| Compound | Symmetry | Theory | Result | experiment |
|---|---|---|---|---|
| silver zinc gallium telluride (AgZnGaTe₃) | Cm, no. 8 | Boltzmann equation in r2SCAN | r2SCAN BTE coherent share of κ_lat at room temperature 2.07 %; ratio of the largest to the smallest principal lattice thermal conductivity at room temperature calculated with r2SCAN 1.31; r2SCAN phonon thermal conductivity κph in the direction of poorest heat conduction at room temperature 2.71 W/m·K; mean fractional phonon linewidth ⟨Γ/ω⟩ at room temperature from r²SCAN 2.1 %; directionally averaged lattice thermal conductivity κL at room temperature from the r2SCAN phonon BTE 3.08 W/m·K | - |
| ZnGeTeO₆ | P312, no. 149 | Boltzmann equation in r2SCAN | r2SCAN BTE coherent share of κ_lat at room temperature 3.23 %; highest-to-lowest directional ratio of lattice thermal conductivity κl at room temperature obtained by solving the BTE with r2SCAN force constants 1.64; minimum over directions of the lattice thermal conductivity κl at room temperature from r2SCAN Boltzmann transport 5.38 W/m·K; mean fractional phonon linewidth at room temperature from r²SCAN Boltzmann transport calculations 1.55 %; r²SCAN-calculated mean κph at room temperature 7.67 W/m·K | - |
| hafnium titanium oxide (Hf₂TiO₆) | P4₂/mnm, no. 136 | Boltzmann equation in r2SCAN | r2SCAN BTE coherent share of κ_lat at room temperature 7.58 %; highest-to-lowest directional ratio of lattice thermal conductivity κl at room temperature obtained by solving the BTE with r2SCAN force constants 1.16; minimum over directions of the lattice thermal conductivity κl at room temperature from r2SCAN Boltzmann transport 7.11 W/m·K; mean fractional phonon linewidth ⟨Γ/ω⟩ at room temperature from r²SCAN 3.2 %; r²SCAN-calculated mean κph at room temperature 7.5 W/m·K | - |
| terbium aluminum sulfide (Tb₃AlS₆) | Cmc2₁, no. 36 | Boltzmann equation in r2SCAN+rVV10 | r2SCAN BTE coherent share of κ_lat at room temperature 4.58 %; highest-to-lowest directional ratio of lattice thermal conductivity κl at room temperature obtained by solving the BTE with r2SCAN force constants 1.34; minimum over directions of the lattice thermal conductivity κl at room temperature from r2SCAN Boltzmann transport 3.15 W/m·K; mean fractional phonon linewidth at room temperature from r²SCAN Boltzmann transport calculations 1.51 %; average κ_lat (r2SCAN+vdW, 300 K) 3.86 W/m·K | - |
| sulvanite Cu3NbTe4 | P-43m | Boltzmann equation in r2SCAN | r2SCAN BTE coherent share of κ_lat at room temperature 0.97 %; highest-to-lowest directional ratio of lattice thermal conductivity κl at room temperature obtained by solving the BTE with r2SCAN force constants 1.00; minimum over directions of the lattice thermal conductivity κl at room temperature from r2SCAN Boltzmann transport 5.01 W/m·K; mean fractional phonon linewidth at room temperature from r²SCAN Boltzmann transport calculations 1.07 %; r²SCAN-calculated mean κph at room temperature 5.01 W/m·K | - |
| yttrium aluminum oxide (YAlO₃) | Pnma, no. 62 | Boltzmann equation in r2SCAN | r2SCAN BTE coherent share of κ_lat at room temperature 5.36 %; ratio of the largest to the smallest principal lattice thermal conductivity at room temperature calculated with r2SCAN 1.26; r2SCAN phonon thermal conductivity κph in the direction of poorest heat conduction at room temperature 9.74 W/m·K; mean fractional phonon linewidth ⟨Γ/ω⟩ at room temperature from r²SCAN 1.5 %; directionally averaged lattice thermal conductivity κL at room temperature from the r2SCAN phonon BTE 11.29 W/m·K | thermal conductivity = 11 W/(m K) (orthorhombic) |
| PbSc2S4 | Pnma | Boltzmann equation in r2SCAN | r2SCAN BTE coherent share of κ_lat at room temperature 40.10 %; highest-to-lowest directional ratio of lattice thermal conductivity κl at room temperature obtained by solving the BTE with r2SCAN force constants 2.50; minimum over directions of the lattice thermal conductivity κl at room temperature from r2SCAN Boltzmann transport 0.63 W/m·K; mean fractional phonon linewidth at room temperature from r²SCAN Boltzmann transport calculations 7.13 %; r²SCAN-calculated mean κph at room temperature 1 W/m·K | - |
| neodymium iron oxide (NdFeO₃) | Pnma, no. 62 | Boltzmann equation in r2SCAN | r2SCAN BTE coherent share of κ_lat at room temperature 10.15 %; mean fractional phonon linewidth at room temperature from r²SCAN Boltzmann transport calculations 2.96 % | - |
| AgIn₃P₂Te₂ | P4̄m2, no. 115 | Boltzmann equation in r2SCAN+rVV10 | r2SCAN BTE coherent share of κ_lat at room temperature 3.93 %; highest-to-lowest directional ratio of lattice thermal conductivity κl at room temperature obtained by solving the BTE with r2SCAN force constants 2.48; minimum over directions of the lattice thermal conductivity κl at room temperature from r2SCAN Boltzmann transport 0.99 W/m·K; mean fractional phonon linewidth at room temperature from r²SCAN Boltzmann transport calculations 3.48 %; directionally averaged lattice thermal conductivity κL at room temperature from the r2SCAN phonon BTE 1.97 W/m·K | - |
| copper mercury indium selenide (CuHg₂InSe₄) | Cm, no. 8 | Boltzmann equation in r2SCAN+rVV10 | r2SCAN BTE coherent share of κ_lat at room temperature 17.03 %; mean fractional phonon linewidth at room temperature from r²SCAN Boltzmann transport calculations 6.96 % | - |
| EuIr2P2 | P3221 | Boltzmann equation in r2SCAN | r2SCAN BTE coherent share of κ_lat at room temperature 1.67 %; mean fractional phonon linewidth at room temperature from r²SCAN Boltzmann transport calculations 0.59 % | - |
| indium aluminum antimonide (InAl₃Sb₄) | P4̄3m, no. 215 | Boltzmann equation in r2SCAN+rVV10 | r2SCAN BTE coherent share of κ_lat at room temperature 0.64 %; highest-to-lowest directional ratio of lattice thermal conductivity κl at room temperature obtained by solving the BTE with r2SCAN force constants 1.00; minimum over directions of the lattice thermal conductivity κl at room temperature from r2SCAN Boltzmann transport 20.96 W/m·K; mean phonon Γ/ω (r2SCAN+vdW, 300 K) 0.4 %; directionally averaged lattice thermal conductivity κL at room temperature from the r2SCAN phonon BTE 20.96 W/m·K | - |
| Ag₂ZnSiSe₂S₂ | C2, no. 5 | Boltzmann equation in r2SCAN | r2SCAN BTE coherent share of κ_lat at room temperature 22.12 %; ratio of the largest to the smallest principal lattice thermal conductivity at room temperature calculated with r2SCAN 1.28; r2SCAN phonon thermal conductivity κph in the direction of poorest heat conduction at room temperature 0.59 W/m·K; mean fractional phonon linewidth ⟨Γ/ω⟩ at room temperature from r²SCAN 7.0 %; directionally averaged lattice thermal conductivity κL at room temperature from the r2SCAN phonon BTE 0.67 W/m·K | - |
| rock-salt MgSe | Fm-3m | Boltzmann equation in r2SCAN | r2SCAN BTE coherent share of κ_lat at room temperature 1.02 %; highest-to-lowest directional ratio of lattice thermal conductivity κl at room temperature obtained by solving the BTE with r2SCAN force constants 1.00; minimum over directions of the lattice thermal conductivity κl at room temperature from r2SCAN Boltzmann transport 10.69 W/m·K; mean fractional phonon linewidth at room temperature from r²SCAN Boltzmann transport calculations 3.20 %; r²SCAN-calculated mean κph at room temperature 10.69 W/m·K | - |
| zirconium selenide (ZrSe₂) | P3̄m1, no. 164 | Boltzmann equation in r2SCAN+rVV10 | r2SCAN BTE coherent share of κ_lat at room temperature 1.00 %; highest-to-lowest directional ratio of lattice thermal conductivity κl at room temperature obtained by solving the BTE with r2SCAN force constants 4.97; minimum over directions of the lattice thermal conductivity κl at room temperature from r2SCAN Boltzmann transport 2.21 W/m·K; mean fractional phonon linewidth at room temperature from r²SCAN Boltzmann transport calculations 1.80 %; directionally averaged lattice thermal conductivity κL at room temperature from the r2SCAN phonon BTE 8.06 W/m·K | - |
| macedonite (PbTiO₃) | - | Boltzmann equation in r2SCAN | r2SCAN BTE coherent share of κ_lat at room temperature 6.50 %; highest-to-lowest directional ratio of lattice thermal conductivity κl at room temperature obtained by solving the BTE with r2SCAN force constants 1.81; minimum over directions of the lattice thermal conductivity κl at room temperature from r2SCAN Boltzmann transport 3.69 W/m·K; mean fractional phonon linewidth at room temperature from r²SCAN Boltzmann transport calculations 3.49 %; r²SCAN-calculated mean κph at room temperature 5.7 W/m·K | thermal conductivity = 5.03 W/(m K) (300 K) |
| Cs2SiAs2 | Ibam | Boltzmann equation in r2SCAN | r2SCAN BTE coherent share of κ_lat at room temperature 6.12 %; highest-to-lowest directional ratio of lattice thermal conductivity κl at room temperature obtained by solving the BTE with r2SCAN force constants 5.48; minimum over directions of the lattice thermal conductivity κl at room temperature from r2SCAN Boltzmann transport 0.40 W/m·K; mean fractional phonon linewidth at room temperature from r²SCAN Boltzmann transport calculations 3.02 %; r²SCAN-calculated mean κph at room temperature 1 W/m·K | - |
| strontium sulfide (SrS₂) | I4/mcm, no. 140 | Boltzmann equation in r2SCAN | r2SCAN BTE coherent share of κ_lat at room temperature 3.49 %; ratio of the largest to the smallest principal lattice thermal conductivity at room temperature calculated with r2SCAN 1.12; r2SCAN phonon thermal conductivity κph in the direction of poorest heat conduction at room temperature 4.31 W/m·K; mean fractional phonon linewidth ⟨Γ/ω⟩ at room temperature from r²SCAN 1.9 %; directionally averaged lattice thermal conductivity κL at room temperature from the r2SCAN phonon BTE 4.65 W/m·K | - |
| LuTiSbO₆ | P312, no. 149 | Boltzmann equation in r2SCAN | r2SCAN BTE coherent share of κ_lat at room temperature 2.48 %; ratio of the largest to the smallest principal lattice thermal conductivity at room temperature calculated with r2SCAN 1.13; r2SCAN phonon thermal conductivity κph in the direction of poorest heat conduction at room temperature 8.04 W/m·K; mean fractional phonon linewidth ⟨Γ/ω⟩ at room temperature from r²SCAN 1.6 %; directionally averaged lattice thermal conductivity κL at room temperature from the r2SCAN phonon BTE 8.75 W/m·K | - |